{"compound": "K3V3O8", "space_group": "P-3m1", "method": "r²SCAN+U+rVV10", "shear modulus [GPa]": 38, "Young's modulus [GPa]": 96}
{"compound": "Co6Al5Si", "space_group": "Cmmm", "method": "r²SCAN", "bulk modulus [GPa]": 193}
{"compound": "MgCd4Te5", "space_group": "I-4m2", "system": "p-type conduction", "method": "r²SCAN + SOC", "Seebeck coefficient at 300 K (doping 1e+18 per cm³) [μV/K]": 482, "Seebeck coefficient at 300 K (doping 1e+19 per cm³) [μV/K]": 288, "Seebeck coefficient at 300 K (doping 1e+20 per cm³) [μV/K]": 114, "Seebeck coefficient at 300 K (doping 1e+21 per cm³) [μV/K]": 29}
{"compound": "Ba2Zn2SiGe", "space_group": "P-6m2", "system": "with the lattice vectors of Ba2Zn2SiSn", "method": "r²SCAN", "mean distance to the nearest neighbour [Å]": 2.941, "mean distance from the Ge site to its 3 nearest neighbours [Å]": 2.613}
{"compound": "Ba12RhPt5", "space_group": "C2/m", "method": "r²SCAN+rVV10", "plasma frequency [eV]": 2.20, "rms Fermi velocity [×10⁵ m/s]": 4.47, "resistivity times mean free path [×10⁻¹⁶ Ω m²]": 46.4, "lowest plasma frequency [eV]": 1.71, "highest plasma frequency [eV]": 2.41, "resistivity times mean free path along best axis [×10⁻¹⁶ Ω m²]": 39.7}
{"compound": "C18H12Br2N2Pd", "space_group": "P-1", "method": "r²SCAN+rVV10", "formation energy [eV/atom]": 0.0}
{"compound": "BiMnSbO6", "space_group": "P-31c", "system": "at a temperature of 300 K", "method": "r²SCAN+U", "median free path (heat carriers) [nm]": 20, "median speed (heat carriers) [km/s]": 2.3, "median lifetime (heat carriers) [ps]": 10}
{"compound": "K2CoAgH6", "space_group": "P-3m1", "method": "r²SCAN", "electron mass (in the ab plane) [m_e]": 1.1, "electron mass (along c) [m_e]": 0.55}
{"compound": "LiLaTe", "space_group": "P-6m2", "method": "r²SCAN+rVV10", "states at Fermi level with spin-orbit coupling [per eV per atom]": 0.09}
{"compound": "Ba3Hg10In", "space_group": "Immm", "method": "r²SCAN", "states at the Fermi level per eV per atom of its element (Ba 5d)": 0.82, "states at the Fermi level per eV per atom of its element (Hg 5d)": 0.010, "states at the Fermi level per eV per atom of its element (In 5s)": 0.078, "states at the Fermi level per eV per atom of its element (In 5p)": 0.58}
{"compound": "KNaMgH4", "space_group": "Cmcm", "method": "r²SCAN + SOC", "valence spin splitting [meV]": 0.00, "valence spin splitting coefficient α [eV Å]": 0.00, "conduction spin splitting [meV]": 0.00, "conduction spin splitting coefficient α [eV Å]": 0.00}
{"compound": "Nd2MgCu2", "space_group": "P4/mbm", "method": "r²SCAN", "vibrational free energy (50 K) [meV/atom]": 20, "vibrational free energy (100 K) [meV/atom]": 14, "vibrational free energy (200 K) [meV/atom]": -13, "vibrational free energy (298 K) [meV/atom]": -52, "vibrational free energy (600 K) [meV/atom]": -214, "vibrational free energy (1000 K) [meV/atom]": -490}
{"compound": "Sr2Rh4InGe3", "space_group": "P-4m2", "method": "r²SCAN", "reflectance (450 nm) [%]": 50, "reflectance (550 nm) [%]": 54, "reflectance (633 nm) [%]": 59, "reflectance (650 nm) [%]": 60}
{"compound": "Ga5As4Sb", "space_group": "R3m", "system": "pressure: 1.5 GPa", "method": "PET-OMAD-S (machine-learned potential)", "lowest optical phonon at the zone centre (negative if imaginary) [cm⁻¹]": 37.58}
{"compound": "C3H12BN", "space_group": "R3m", "method": "HSE06+D3(BJ)", "volume [Å³/atom]": 8, "experiment": "volume 8.25 Å³/atom (150 K, diffraction)"}
{"compound": "V10Mn", "space_group": "C2/m", "method": "SevenNet-l3i5 (machine-learned potential)", "bulk modulus [GPa]": 181}